Simulation summary

With DD-RSH-CAM, we obtain for an O_As center in BaAs2 (No. 7) (site 2a at 0.9 0.35 0.71) a transition level ε(1+/1-) measured from the VBM of 0.26 eV and a transition level ε(1+/1-) measured down from the CBM of 0.53 eV. With DFT (r2SCAN), we obtain for SrAl2 (Imma) an EFG tensor eigenvalue V_zz for Sr of 3.59 ×10²¹ V/m², a η_Q(Sr) of 0.31, a Sr quadrupolar coupling constant C_Q (absolute value) of 26.5 MHz, a highest NQR transition frequency for Sr of 4.37 MHz, an EFG tensor eigenvalue V_zz for Al of -0.52 ×10²¹ V/m² and a η_Q(Al) of 0.97. With DFT (r2SCAN), we obtain for HfZrRuIr (F-43m) a magnitude of the Ru spin magnetic moment with spin-orbit coupling of 0.57 μ_B, a magnitude of the Ir spin magnetic moment with spin-orbit coupling of 0.29 μ_B and a total spin moment M_spin with spin–orbit coupling (SOC) of 0.67 μB per formula unit. Calculations on In8PtCa2 (No. 123) with DFT (r2SCAN) yield an elastic tensor component C11 of 96.7 GPa, an elastic tensor component C12 of 29.8 GPa, an elastic tensor component C13 of 37.7 GPa, an elastic tensor component C33 of 84.8 GPa, an elastic tensor component C44 of 28.1 GPa and an elastic tensor component C66 of 23.2 GPa. Calculations on p-type conduction in WSc2O6 (No. 150) with r²SCAN+SOC (remark: The holes are so heavy that they may hop rather than move in bands, which the calculation assumes) yield a S (300 K, doping 1e+18 cm⁻³) of 762 μV/K, a S (300 K, doping 1e+19 cm⁻³) of 564 μV/K, a S (300 K, doping 1e+20 cm⁻³) of 366 μV/K and a S (300 K, doping 1e+21 cm⁻³) of 170 μV/K. Calculations on a V_S center in ordered MgTe0.25Se0.5S0.25 (No. 115) with DD-RSH-CAM (remark: further charges may be stable) yield a transition level ε(2+/0) measured from the VBM of 1.80 eV, a transition level ε(2+/0) measured down from the CBM of 1.84 eV, a transition level ε(0/1-) measured from the VBM of 3.45 eV and a transition level ε(0/1-) measured down from the CBM of 0.19 eV. With DFT (r2SCAN), we obtain for Rh2LaAs (No. 63) an optical dielectric constant (real part, 633 nm) of 4.9 and an imaginary relative permittivity (2nk) at 633 nm of 18. Calculations on Fd-3m LiGa(100) on Pnma PbBr2(100) with r²SCAN+rVV10 (remark: this method failed a lab check: work of separation) yield an ideal work of separation of 0.71 J/m^2. Calculations on vanadium at the aluminum position in Al2Ca3As4 (No. 15) with r²SCAN with HSE06 band edges yield a zero-phonon line (ZPL) for hole capture at q = -1 of 1.05 eV, a reorganization energy for hole capture by the q = -1 defect of 0.33 eV, an average phonon energy for hole capture in charge state -1 of 26 meV, a lower-bound estimate of the Huang–Rhys parameter S for hole trapping in charge state -1 of 12.7, a classical barrier height E_b for nonradiative h⁺ capture at q = -1 of 0.39 eV and a PL peak position for radiative hole capture by the -1 charge state of 0.72 eV. With PBE0, we obtain for Si on Ge's site next to Y on Ge's site in α-quartz GeO2 (P3121) (remark: Si_Ge–Y_Ge can rearrange into a lower defect) a transition level ε(0/1-) measured from the VBM of 2.20 eV. With DFT (r2SCAN), we obtain for CuNiNb (No. 191) a cell volume per atom of 13.2 Å³/atom. With PET-OMAD-S (machine-learned potential), we obtain for half-Heusler SnAuSc (No. 216) (at 1.5 GPa) an average lattice thermal conductivity at 300 K of 10.22 W/(m·K) and a mean phonon thermal conductivity κ_ph at 300 K, excluding phonon-isotope scattering of 10.30 W/(m·K). Experimentally, SnAuSc (F-43m) at ambient pressure has a thermal conductivity of 11 W/(m K) (polycrystal, 295 K, less the electrons' part, flash diffusivity with Dulong-Petit heat capacity). Calculations on SnLaBa2S5 (No. 36) with r²SCAN+SOC (remark: The undoped crystal's own electrons and holes change the coefficient by 10 μV/K or more up to 10²¹ per cm³ at 300 K, up to 10²¹ at 600 K and up to 10²¹ at 900 K, and the second set's often at heavier doping and lower temperature too. Those values, of which some even have their sign reversed, hang on the overlap, and on giving electrons and holes the same relaxation time. r2SCAN can close a real gap. HSE06 gives these bands no gap) yield an electrical conductivity per relaxation time σ/τ of the undoped material at 300 K of 85 ×10¹⁸ per Ω m s, an electrical conductivity per relaxation time σ/τ of the undoped material at 600 K of 85 ×10¹⁸ per Ω m s and an electrical conductivity per relaxation time σ/τ of the undoped material at 900 K of 85 ×10¹⁸ per Ω m s. Calculations on negative charge carriers (e⁻) in ordered Mg0.4Zn0.6Se0.2S0.8 (No. 119) with HSE06+SOC yield a S (600 K, doping 1e+18 cm⁻³) of -389 μV/K, a S (600 K, doping 1e+19 cm⁻³) of -200 μV/K and a S (600 K, doping 1e+20 cm⁻³) of -65 μV/K. Calculations on sodium orthothioborate (No. 15) with DFT (r2SCAN) yield a specific heat c_v at 298 K of 0.855 J g⁻¹ K⁻¹. Calculations on ZnPt3Ca2Si4 (No. 115) with PBEsol+SOC yield a Δ_SC of 0.18 meV, a relative spread of SC gap values of 16 %, a superconducting London penetration depth of 50 nm, a coherence length of 490 nm, a phonon-enhanced Sommerfeld coefficient of 14 mJ/(K² mol of formula units) and a total DOS at the Fermi level (both spins) of 0.39 per eV per atom. With DFT (r2SCAN), we obtain for FeCo2Si (No. 123) a computed band gap of 0.00 eV. With r²SCAN+rVV10, we obtain for SnCsI2Br perovskite (No. 123) a Sn–Br nearest-neighbor distance of 2.88 angstrom, a Sn–I nearest-neighbor distance of 3.09 angstrom and a Cs–I nearest-neighbor distance of 4.22 angstrom. Calculations on ScMg2Ag (Cmcm) with DFT (r2SCAN) yield a Mg–Ag nearest-neighbor distance of 2.79 angstrom and a Sc–Ag nearest-neighbor distance of 2.88 angstrom. Calculations on a V_Ca center in TiCaTeO6 (No. 149) with r²SCAN with HSE06 band edges (remark: further charges may be stable) yield a N_unpaired (q = +2) of 2 and a N_unpaired (q = -2) of 0.00. Calculations on a V_O center in Bi2Sr2O5 (No. 11) (site 4f at 0.17 0.51 0.41) with r²SCAN with HSE06 band edges (remark: further charges may be stable) yield a N_unpaired (q = +2) of 0.00, a N_unpaired (q = +1) of 1 and a N_unpaired (q = 0) of 0.00. Calculations on PbAg2LiF8 (No. 1) with hybrid DFT (HSE06) yield a computed E_g^dir of 1.30 eV and a computed E_g (with SOC) of 1.24 eV. With DFT (r2SCAN), we obtain for Y3BiO7 (P-1) a m*_DOS (electrons) of 0.81 m_0, an electron effective density of states (Nc) at 300 K of 1.8e+19 per cm³, a splitting between the lowest and second-lowest conduction bands of 0.90 eV, a hole effective mass m_h* of 3.7 m_0, a density-of-states mass m_d* for holes of 5.2 m_0 and a valence-band effective DOS at 300 K of 3e+20 per cm³. Calculations on BeCdO2 (No. 33) with DFT (r2SCAN) yield a m*_DOS (electrons) of 0.34 m_0, an electron effective density of states (Nc) at 300 K of 4.9e+18 per cm³, a splitting between the lowest and second-lowest conduction bands of 3.16 eV, a hole effective mass m_h* of 1.9 m_0, a density-of-states mass m_d* for holes of 4.2 m_0 and a valence-band effective DOS at 300 K of 2.2e+20 per cm³. With DFT (r2SCAN), we obtain for Al4Ru5Sc (No. 123) an unscreened free-carrier plasma energy ħω_p of 6.38 eV, an unscreened plasma energy (minimum over polarisation directions) of 5.25 eV, a lowest plasmon excitation energy of 2.06 eV, an above-plasmon transparency window width of 0.00 eV, a Q_LSP (−ε′/ε″) at 633 nm of 0.61 and a solar absorptance α_s (opaque) of 35 %. Calculations on Ca4Sb2Te (No. 122) with r²SCAN+rVV10 and r²SCAN yield a band center of the strongest IR absorption of 155 1/cm, an I_IR of the strongest band of 785 km/mol, a total infrared intensity of 2193 km/mol and a largest ω_LO among the polar modes of 216 1/cm. With DFT-PBEsol, we obtain for Ba3Ru4Ga4 (I-43m) a bulk modulus K of 76 GPa. Calculations on CoMnGe (No. 189) with DFT (r2SCAN) yield a manganese 3d occupation number per atom of 5.7, a band center ε_3d − E_F of occupied Mn states of -3.30 eV, a cobalt 3d occupation number per atom of 7.9, a band center ε_3d − E_F of occupied Co states of -2.69 eV, a germanium 4s occupation number per atom of 1.5 and a band center ε_4s − E_F of occupied Ge states of -10.17 eV. With r²SCAN+SOC, we obtain for holes in Ag2SnGeS4 (Pmn21) a maximum PF/τ at 300 K of 24 ×10¹⁰ W/(m K² s), a maximum PF/τ at 600 K of 44 ×10¹⁰ W/(m K² s) and a maximum PF/τ at 900 K of 54 ×10¹⁰ W/(m K² s). Calculations on Ir8MgBa7F48 (No. 2) with hybrid DFT (HSE06) yield a computed band gap of 2.00 eV. With an estimate of Ce³⁺'s light (r²SCAN+U ΔSCF and a learned potential's force constants, scaled to measurement), we obtain for GaSrLiN2 (No. 12) (site: Sr1) an est. Ce(III) 5d-to-4f transition energy in emission of 2.48 eV. Calculations on WK2O3S (No. 12) with r²SCAN shifted to the HSE06 gap yield a refractive index n along [010] at λ = 589 nm of 1.83, a principal refractive index at 589 nm (axis inclined 22° to c) of 1.83 and an index of refraction at 42° to the a-axis for a wavelength of 589 nm of 2.01.